PET-MAD-S 1.6 (machine-learned potential) gives Ti2RuAl (#156) a V/N of 15.9 A^3/atom.
DFT (PBE) gives TiAl3 (#65) a V/N of 16.3 A^3/atom.
SevenNet-0 (machine-learned potential) predicts that Li3In2 (#166) has a V/N of 19.1 A^3/atom. Experiment gives it a volume of 19.18 Å³/atom (diffraction).
DFT (PBE) predicts that TiSiC2 (P-4m2) (-1% biaxial strain in the (110) plane) has a V/N of 11.7 A^3/atom.
DFT (r2SCAN) predicts that Mn3O2(SO4)2 (#2) has a V/N of 11.9 A^3/atom.
vdW-DF-cx gives Rb (#229) (biaxial ε∥ = +0.8%, (111) plane) a V/N of 72.9 A^3/atom. As measured, unstrained Rb (Im-3m) has a volume of 88.70 Å³/atom (90 K, diffraction).
r2SCAN+rVV10 gives Rb2Pd3Se4 (Fmmm) a V/N of 26.3 A^3/atom.
r2SCAN+rVV10 gives FeGa2Te4 (#82) a V/N of 30.1 A^3/atom.
DFT (r2SCAN) gives RhRuO4 (#65) a V/N of 10.4 A^3/atom.
r2SCAN+rVV10 predicts that Ca3MgSi2 (#11) has a V/N of 25.0 A^3/atom.
MACE-MPA-0 (machine-learned potential) predicts that PdNiSi4 (P4/mmm) has a V/N of 15.0 A^3/atom.
DFT (r2SCAN) predicts that Na2CaCdSb2 (#26) has a V/N of 27.6 A^3/atom.
optB88-vdW gives VTiSi4 (#22) a V/N of 13.6 A^3/atom.
r2SCAN+rVV10 predicts that Cs2WI6 (#139) has a V/N of 41.4 A^3/atom.
DFT (PBEsol) predicts that beta-NiAl (pressure: 7.5 GPa) has a V/N of 11.3 A^3/atom. Experiment gives NiAl (Pm-3m) at ambient pressure a volume of 11.96 Å³/atom (diffraction).
DFT (r2SCAN) predicts that RbGaSi2O6 (C2221) has a V/N of 15.8 A^3/atom.
r2SCAN+rVV10 gives BaMoO3Br2 (#8) a V/N of 21.2 A^3/atom.
r2SCAN+U predicts that Mg4Mn5(AsO4)6 (#82) has a V/N of 11.8 A^3/atom.
DFT (PBE) gives TaSbO4 (Cmcm) a V/N of 14.3 A^3/atom. In the lab, TaSbO4 (Pnna) shows a volume of 13.37 Å³/atom (diffraction).
DFT (r2SCAN) gives ZrH (R-3) a V/N of 12.5 A^3/atom. When ZrH (P42/mmc) is measured, the volume is 13.01 Å³/atom (diffraction).
DFT (r2SCAN) predicts that ZrTl (P4/mmm) has a V/N of 22.5 A^3/atom.
r2SCAN+D4 gives HS3Cl3F2 (#1) (treated as non-magnetic) a V/N of 22.4 A^3/atom.
r2SCAN+rVV10 predicts that BeBrF (C2221) has a V/N of 17.3 A^3/atom.
DFT (PBEsol) gives half-Heusler TiNiSn (F-43m) a V/N of 16.8 A^3/atom. In the lab, TiNiSn (F-43m) shows a volume of 17.44 Å³/atom (diffraction).
DFT (r2SCAN) predicts that AlRhO3 (#161) has a V/N of 9.6 A^3/atom.
DFT (r2SCAN) predicts that skutterudite CeRu4P12 (treated as non-magnetic) has a V/N of 15.4 A^3/atom.
DFT (LDA) gives TaNbC (#156) ((1,1) superlattice) a V/N of 13.5 A^3/atom.
PET-OMat-S (machine-learned potential) predicts that GaAlN2 (P4/mmm) (-0.75% uniaxial strain along [110]) has a V/N of 9.1 A^3/atom.
DFT (PBE) gives AlB2-type ZrB2 (P6/mmm) a V/N of 10.3 A^3/atom. Experimentally, it has a volume of 10.18 Å³/atom (diffraction).
DFT (r2SCAN) gives SrMg2Pd3 (#191) a V/N of 19.9 A^3/atom.
DFT (PBEsol) gives MgZnHfSnO6 (#146) a V/N of 11.3 A^3/atom.
hybrid DFT (HSE06) predicts that K2AgSb (#63) has a V/N of 35.0 A^3/atom. As measured, K2AgSb (C2221) has a volume of 33.97 Å³/atom (diffraction).